DFT results

We ran HSE06 on InAlGaScO6 (space group No. 146) (uniaxial strain ∥ [0001]: +1.5%, transverse dimensions constant) and found that its calculated band gap is 4.96 eV.

We ran GGA-PBE on CaTe (calcium telluride) (space group No. 194) (spin-paired calculation) and found that its calculated band gap is 1.32 eV. Experiment gives CaTe (Fm-3m) an optical gap of 4.1 eV.

When SnRh3 (space group No. 221) is calculated with r²SCAN, the calculated band gap is 0.00 eV.

We ran r²SCAN on half-Heusler titanium cobalt antimonide (space group No. 216) (at 8 GPa) and found that its calculated band gap is 1.25 eV.

We ran r²SCAN+U on 4H-Mn2SrBaO6 and found that its calculated band gap is 2.27 eV.

When BaC2O2N2 (space group R-3c) is calculated with r²SCAN+rVV10, the calculated band gap is 5.04 eV.

We ran HSE06 on RhPo6Cl3 (space group No. 167) and found that its calculated band gap is 1.02 eV.

We ran HSE06@PBE on InNaSe2 (space group No. 166) and found that its calculated band gap is 1.78 eV.

When In2GaP3 (space group No. 156) is calculated with GGA-PBEsol, the calculated band gap is 0.54 eV.

When LiNbO3-type zinc metatitanate is calculated with r²SCANh, the calculated band gap is 4.24 eV. Measurements on ZnTiO3 (R-3) find a band gap of 3.1 eV.

When SiO2 (silicon dioxide) (space group No. 224) is calculated with r²SCAN0, the calculated band gap is 8.45 eV. In experiments on SiO2 (quartz, P3121), the band gap is 9.0 eV (approximate).

We ran HSE06 on GaCuGe2P4 (space group No. 112) and found that its calculated band gap is 0.76 eV.

When CdPbF6 (space group No. 148) is calculated with HSE06, the calculated band gap is 3.77 eV.

We ran LDA on an ultrathin sheet of BiSb3Te6 (space group No. 6) (number of layers: 1) and found that its calculated band gap is 0.74 eV. In experiments on bulk BiSb3Te6 (alloy, R-3m), the band gap is 0.17 eV (FTIR absorption edge).

When WSe2 (tungsten diselenide) (space group No. 194) is calculated with HSE06, the calculated band gap is 1.69 eV. When WSe2 (2H) is measured, the band gap is 1.2 eV (indirect, bulk).

We ran r²SCAN on Re2Os5C (space group P-6m2) and found that its calculated band gap is 0.00 eV.

We ran GW (G0W0@LDA) on zincblende aluminium phosphide (under biaxial strain of +1.6% in the (110) plane) and found that its calculated band gap is 2.26 eV. Measurements on unstrained AlP (F-43m) find a band gap of 2.5 eV.

When AlBP2 (space group No. 160) is calculated with HSE06@PBE, the calculated band gap is 1.21 eV.

When Au (gold) ((001) biaxial strain, ε_∥ = +2%, ε_⊥ = 0) is calculated with GGA-PBE, the calculated band gap is 0.00 eV. Measurements on unstrained Au (Fm-3m) find a band gap of 0 eV (a metal, no gap).

We ran G0W0 with spin-orbit coupling on KHBr2 (space group No. 140) and found that its calculated band gap is 7.13 eV.

When ZnAgPS4 (space group No. 82) is calculated with HSE06, the calculated band gap is 3.56 eV. When ZnAgPS4 (Pna21) is measured, the optical gap is 2.76 eV (at an unstated temperature).

When VPb3PO8 (space group No. 160) is calculated with vdW-DF-cx, the calculated band gap is 3.05 eV.

We ran HSE06 on SrF2 (strontium fluoride) (space group No. 189) and found that its calculated band gap is 9.04 eV.

When ordered Mg0.5Zn0.5Te (space group No. 26) is calculated with HSEsol, the calculated band gap is 2.51 eV.

We ran HSE06@PBE on AlGa2N3 (space group No. 119) and found that its calculated band gap is 3.77 eV. As measured, AlGa2N3 (alloy, P63mc) has a band gap of 4.09 eV (film, photoluminescence peak).

When Hf2TbNaO6 (space group No. 44) is calculated with HSE06 (remark: 4f levels left out), the calculated band gap is 5.94 eV.

We ran HSE06 on Ba4NI4F (space group No. 58) and found that its calculated band gap is 2.18 eV.

We ran GGA-PBEsol on AlCu4Ca (space group No. 65) and found that its calculated band gap is 0.00 eV.

We ran r²SCAN on AlInScN3 (space group No. 156) and found that its calculated band gap is 2.10 eV.

When cubic double perovskite barium magnesium tungstate (at 10 GPa) is calculated with HSE06@PBE, the calculated band gap is 4.77 eV.

We ran HSE06 on Cd2Sn2S3Te (space group P3m1) and found that its calculated band gap is 0.00 eV.

When Ga2AlAs3 (space group P3m1) is calculated with HSE06@PBE, the calculated band gap is 1.54 eV.